Sr$_{11}$Bi$_{10}$ [I4/mmm, #139] / r2SCAN+rVV10 / volume: 36 Å³/atom
Chevrel-phase YMo6S8 [R-3] / r2SCAN meta-GGA / volume: 18 Å³/atom
Ga$_{2}$BiAsO$_{8}$ [Cmmm, #65] / SevenNet-0 (machine-learned potential) / volume: 11 Å³/atom
Ta4SnC2Te [P-6m2] / r2SCAN meta-GGA / volume: 16 Å³/atom
SrPd$_{2}$SiAs [I4mm, #107] / PET-OMAD-S (machine-learned potential) / volume: 19 Å³/atom
Na$_{2}$PdS$_{2}$ [Immm, #71] / r2SCAN meta-GGA / volume: 20 Å³/atom
Mn$_{23}$C$_{6}$ [Fm$\bar{3}$m, #225], 1.5 GPa / SevenNet-l3i5 (machine-learned potential) / volume: 10 Å³/atom; vs lab value: Mn23C6 (Fm-3m) at ambient pressure: volume 10.25 Å³/atom (298 K, diffraction)
Rb$_{3}$U$_{3}$NpS$_{8}$ [R$\bar{3}$m, #166] / r2SCAN+rVV10 / volume: 30 Å³/atom